HISS gives 4H-Ag (space group P63/mmc) (+2.4% uniaxial strain along [11-20]) a lowest optical phonon at the zone centre (negative if imaginary) of 42.28 cm⁻¹. r2SCAN+rVV10 gives BiBaF (space group #129) a formation energy of -2.44 eV/atom. r2SCAN gives KSrVO4 (potassium strontium vanadate) (space group #62) an electron density of states mass of 17 m_e, an effective density of conduction states at 300 K of 1.7e+21 per cm³, a distance to the next conduction band of 0.00 eV, a hole mass of 2.8 m_e, a hole density of states mass of 4.6 m_e and an effective density of valence states at 300 K of 2.5e+20 per cm³. r2SCAN predicts that Pd4La2Ge3As (space group #115) has a bulk modulus of 115 GPa. r2SCAN gives Pd3FeSc4 (space group #123) a shear modulus of 30.1 GPa, a Young's modulus of 81.9 GPa, a Poisson ratio of 0.36, a density of 6.59 g/cm³, a hydrostatic bulk modulus of 99.2 GPa and a universal anisotropy index of 0.54. r2SCAN predicts that Fe4RhIr (space group C2/m) has a formation energy of -0.18 eV/atom. PBEsol gives CaTi2O4-type ferroferric oxide (remark: not the ground state; doubtful) a volume of 8.8 Å³/atom. As measured, Fe3O4 (Fd-3m) has a volume of 10.58 Å³/atom (293 K, diffraction). r2SCAN gives PdSb on AlP(001) an interface energy of 0.88 J/m². BEEF-vdW predicts that SiP4Se7 (space group #164) (remark: without LO-TO splitting) has a highest zone-center phonon of 342 cm-1. SevenNet-0 (machine-learned potential) predicts that PtIr3Ba2 (space group #166) has a shear modulus (Hill average) of 40.53 GPa, a Young's modulus (Hill average) of 110.2 GPa, an elastic constant C11 of 184.2 GPa, an elastic constant C12 of 110.6 GPa, an elastic constant C13 of 98.01 GPa and an elastic constant C33 of 191.3 GPa. HSE06 gives YTlTe4 (space group #124) a computed band gap of 0.39 eV. HSE06 predicts that a (0001) slab of Fe4BaO7 (space group #176) (top layer Fe, then 3 O, from the bulk band edges) has a surface electron affinity of 2.35 eV. r2SCAN with HSE06 band edges predicts that a N-on-O substitution (N(O)) in CaMgP2O7 (calcium magnesium pyrophosphate) (space group #2) (lattice site 2i, frac. coords [0.22, 0.89, 0.02]) has a unpaired electrons (charge +1) of 0.00, a unpaired electrons (charge 0) of 1 and a unpaired electrons (charge -1) of 0.00. r2SCAN gives Ni7AlSb2As2 (space group I4/mmm) a quadrupole coupling size (Sb) of 54.4 MHz, a highest NQR line (Sb) of 16.3 MHz, a field gradient Vzz (As) of -7.88 ×10²¹ V/m², a field gradient's asymmetry (As) of 0.00, a quadrupole coupling size (As) of 59.3 MHz and a highest NQR line (As) of 29.6 MHz. r2SCAN and r2SCAN+rVV10 predicts that ZrIn3F7 (space group #1) (remark: signs depend on the cell's orientation) has a Pockels coefficient (r32) of -5.08 pm/V, a Pockels coefficient (r42) of 3.55 pm/V, a Pockels coefficient (r51) of 3.48 pm/V, a Pockels coefficient (r21) of 3.14 pm/V, a Pockels coefficient (r22) of 2.61 pm/V and a Pockels coefficient (r31) of 2.47 pm/V. r2SCAN gives SnGaCu2La (space group #129) a nearest neighbours (Cu–Ga) of 2.49 Å, a nearest neighbours (Cu–Sn) of 2.58 Å and a nearest neighbours (La–Ga) of 3.33 Å. r2SCAN predicts that ZnPtPdHf (space group #119) has a mean Bader charge (Hf) of 1.80 e, a mean Bader charge (Pd) of -0.68 e, a mean Bader charge (Pt) of -1.33 e and a mean Bader charge (Zn) of 0.21 e. r2SCAN+U predicts that GdCu3(OH)6Cl3 (space group P-3m1) has a Curie Weiss temperature of -2.8 K. r2SCAN+rVV10 predicts that hexagonal Zr(10-11) on a cubic MgO(100) substrate has a shortest distance across of 2.29 Å and an interface dipole of 2.20 eV. rev-vdW-DF2 gives Zr2S2SeTe (space group #8) a formation energy of -1.42 eV/atom. r2SCAN+rVV10 gives monolayer InSe on TiN(100) a unrelaxed work of separation of 0.553 J/m², a spacing of 3.03 Å, a work function of the contact of 2.86 eV and a change of vacuum level on adding the sheet of 1.17 eV. r2SCAN gives the (100) surface of La5Sn3O (space group I4/mcm) (ending in La2Sn over LaSnO) a work function of 2.41 eV. r2SCAN predicts that Pt5GeAs (space group #123) has a reflectance (450 nm) of 63 %, a reflectance (550 nm) of 65 %, a reflectance (633 nm) of 63 % and a reflectance (650 nm) of 62 %. PBEsol predicts that Cd5OSe4 (space group #119) has a lowest optical phonon at the zone centre (negative if imaginary) of 28.71 cm⁻¹. HSE06 predicts that a C-on-As substitution (C(As)) in ZrCuSiAs-type ZnLaAsO (space group #129) (remark: further charges may be stable) has a transition level above valence band (0/-1) of 0.36 eV and a transition level below conduction band (0/-1) of 0.95 eV. r2SCAN predicts that Pt4Rh3 (space group #71) has a colour CIELAB (L*) of 91, a colour CIELAB (a*) of 0.00, a colour CIELAB (b*) of 3 and a colour CIELAB (C*) of 3. r2SCAN+rVV10 gives Mo2BiO7 (space group #11) a density of 6.28 g/cm³, an energy above competing phases of 9 meV/atom, a cohesive energy of 5.42 eV/atom and a states at Fermi level of 0.13 per eV per atom. r2SCAN gives LiVO4H2 (space group #4) an electron self-trapping energy of 1.49 eV, a depth of the self-trapped electron's level of 2.99 eV and a depth of the level of an electron self-trapped on V of 2.99 eV. r2SCAN+U predicts that CrPdLiO4 (space group #74) has an electron mass (along b) of 0.99 m_e, an electron mass (along a) of 1.1 m_e and an electron mass (along c) of 1.3 m_e. r2SCAN predicts that ScTiNi (space group Pnma) has a mean Bader basin volume (Sc) of 11.9 Å³, a mean Bader basin volume (Ti) of 12.7 Å³ and a mean Bader basin volume (Ni) of 25.6 Å³. r2SCAN, against HSE06's band edges gives bismuth on the aluminum site in rhombohedral perovskite BiAlO<sub>3</sub> a defect's donor level, below the conduction-band bottom of 1.91 eV and a defect's deepest level, from the nearer band edge of 1.91 eV. LDA gives NiRhSb (space group #129) a density of states within about 0.2 eV of the Fermi level of 0.175 states/eV per atom.